First-principles data

| compound | symmetry | measured | method | result |
|---|---|---|---|---|
| tetragonal Cu2 Mn1 Se4 | I-42d | - | r2SCAN | formation energy -0.31 eV atom⁻¹ |
| hexagonal Ca1 Cu1 Ge1 H1 | P-6m2 | - | PBE | mass density 4.92 g cm⁻³; formation energy with respect to competing phases 133 meV/atom; cohesive energy (E_coh) 3.17 eV atom⁻¹; total density of states (TDOS) at EF 0.33 per eV per atom |
| hexagonal Co5 Sc1 | P6/mmm | - | PBE | mass density 7.22 g cm⁻³; formation energy with respect to competing phases 69 meV/atom; cohesive energy (E_coh) 4.98 eV atom⁻¹; total density of states (TDOS) at EF 1.54 per eV per atom |
| monoclinic EuI2 | - | volume = 41.04 Å³/atom (diffraction) | r²SCAN+rVV10 | volume 39.8 Å3/atom |